Computed values

According to r²SCAN+U, CuLu2B4O10 (space group P21/c) has a paramagnetic Curie temperature θp of 0.80 K.

According to DFT-r2SCAN, Na4IrO5 (space group P-1) has a paramagnetic Curie temperature θp of -130 K.

According to r²SCAN+U, Fe2O3H3Cl (space group C2/m) has a paramagnetic Curie temperature θp of -17 K.

At the DFT-r2SCAN level, alpha-Cu2P2O7 shows a paramagnetic Curie temperature θp of -79 K. As measured, it has a Curie-Weiss temperature of -61 K (from the magnetic susceptibility, on a powder).

According to r²SCAN+U, Mg2TaVO6 (magnesium tantalum vanadium oxide) (space group R3) has a paramagnetic Curie temperature θp of -4.5 K.

According to r²SCAN+U, CsFeMo2O8 (space group P-3m1) has a paramagnetic Curie temperature θp of -2.6 K.

At the r²SCAN+U level, Cs2NaMnF6 (cesium sodium manganese fluoride) (space group C2/m) shows a paramagnetic Curie temperature θp of -0.060 K.

At the r²SCAN+U level, Li3MnRuO6 (lithium manganese ruthenium oxide) (space group C2) shows a paramagnetic Curie temperature θp of -83 K.

At the DFT-r2SCAN level, MnTiV2O6 (manganese titanium vanadium oxide) (space group P1) shows a paramagnetic Curie temperature θp of -187 K.

At the r²SCAN+U level, 12R-FeLiRb2F6 shows a paramagnetic Curie temperature θp of -3.1 K.

According to r²SCAN+U+rVV10, KPbMnCl6 (potassium lead manganese chloride) (space group C2/c) has a paramagnetic Curie temperature θp of 2.0 K.

At the r²SCAN+U+rVV10 level, TlAgCoBr4 (thallium silver cobalt bromide) (space group I-4) shows a paramagnetic Curie temperature θp of 0.82 K.

According to DFT-r2SCAN, Na4Y3CrS8 (sodium yttrium chromium sulfide) (space group R-3m) has a paramagnetic Curie temperature θp of -19 K.

At the r²SCAN+U level, MnIn2GaO6 (manganese indium gallium oxide) (space group P1) shows a paramagnetic Curie temperature θp of 11 K.

According to r²SCAN+U, FrK2CrO4 (space group I-42m) has a paramagnetic Curie temperature θp of -0.89 K.

According to r²SCAN+U+rVV10, CeCo2Br8 (cerium cobalt bromide) (space group C2/c) has a paramagnetic Curie temperature θp of -3.8 K.

At the DFT-r2SCAN level, GdCuO2 (gadolinium copper oxide) (space group R-3m) shows a paramagnetic Curie temperature θp of -24 K.

According to DFT-r2SCAN, VCr3Ir4 intermetallic (space group I4/mmm) has a paramagnetic Curie temperature θp of -930 K.

At the DFT-r2SCAN level, Zr2TaFe intermetallic (space group P4mm) shows a paramagnetic Curie temperature θp of 589 K.

At the DFT-r2SCAN level, Y12Co5Te (yttrium cobalt telluride) (space group Immm) shows a paramagnetic Curie temperature θp of 280 K.

According to r²SCAN+U+rVV10, RbMnBr3 (space group P63cm) has a paramagnetic Curie temperature θp of -98 K.

At the DFT-r2SCAN level, CaMnOS (space group P63mc) shows a paramagnetic Curie temperature θp of -837 K.

According to r²SCAN+U, KBaVF6 (potassium barium vanadium fluoride) (space group P3m1) has a paramagnetic Curie temperature θp of -0.98 K.

At the r²SCAN+U+rVV10 level, HfTiI6 (hafnium titanium iodide) (space group C2/m) shows a paramagnetic Curie temperature θp of -169 K.